OsO2 (P42/mnm): theory against experiment

Heat capacity at 300 K
- calculated, GGA-PBEsol: 54.6 J/(K mol OsO2)
- calculated, PET-OMAD-S (machine-learned potential): 54.24 J/(K mol OsO2)
- expt.: 57.09 J/(mol K) (heat capacity, tetragonal, 298 K)
- expt.: 13.646 cal/(mol K) (heat capacity, 298 K)

Formation energy
- calculated, r²SCAN: -1.048 eV/atom
- calculated, BEEF-vdW: -0.862 eV/atom
- calculated, PET-OMATPES (a learned potential that was trained on r2SCAN), at its own relaxed structure and not DFT's: -0.98 eV/atom
- calculated, PW91: -0.998 eV/atom
- calculated, vdW-DF-C09: -1.156 eV/atom
- calculated, r2SCAN, corrected for spin-orbit coupling: -1.076 eV/atom
- calculated, LDA: -1.292 eV/atom
- calculated, GGA-PBEsol: -0.98 eV/atom
- calculated, revTPSS: -0.802 eV/atom
- calculated, PBE0: -0.93 eV/atom
- calculated, rev-vdW-DF2: -1.045 eV/atom
- calculated, HSE06+D3: -0.86 eV/atom
- calculated, HSE: -0.906 eV/atom
- calculated, GGA-PBE: -0.892 eV/atom
- expt.: -294.6 kJ/mol, or -1.018 eV/atom (formation enthalpy, tetragonal, 298 K)
- expt.: -70.4 kcal/mol, or -1.02 eV/atom (formation enthalpy, 298 K)
- expt.: -295.8 kJ/mol, or -1.022 eV/atom (formation enthalpy, 298.15 K, solid-electrolyte emf with DSC heat capacity)
- expt.: -294.55 kJ/mol, or -1.0176 eV/atom (formation enthalpy, 298 K)

Lattice constant a
- calculated, B3LYP: 4.551 Å
- calculated, r2SCAN0: 4.484 Å
- calculated, GGA-PBE: 4.508 Å
- calculated, vdW-DF2: 4.599 Å
- calculated, vdW-DF-cx: 4.463 Å
- calculated, PBE0: 4.502 Å
- calculated, r²SCAN: 4.466 Å
- calculated, HSE06+D3: 4.476 Å
- calculated, LAK: 4.558 Å
- calculated, HSE: 4.501 Å
- calculated, r2SCANh: 4.495 Å
- calculated, BLYP: 4.567 Å
- calculated, LDA: 4.419 Å
- calculated, GGA-PBEsol: 4.458 Å
- expt.: 4.51 Å (tetragonal)
- expt.: 4.52 Å (C4 (rutile) type)
- expt.: 4.519 Å (rutile type)
- expt.: 4.503 Å (rutile type)

Resistivity at 300 K
- calculated, r²SCAN: 19.13 μΩ cm
- calculated, GGA-PBEsol: 30.34 μΩ cm
- expt.: 60 μΩ cm (300 K)
- expt.: 16 μΩ cm (single crystal, 295 K)
- expt.: 15 μΩ cm (295 K)

Entropy at 300 K
- calculated, PET-OMAD-S (machine-learned potential): 52.68 J/(K mol OsO2)
- calculated, GGA-PBEsol: 52.14 J/(K mol OsO2)
- expt.: 12.4 cal/(mol K) (standard entropy, 298 K)
- expt.: 51.882 J/(mol K) (standard entropy, 298 K)
- expt.: 51.88 J/(mol K) (standard entropy, tetragonal, 298 K)
- expt.: 49.8 J/(mol K) (standard entropy, 298.15 K)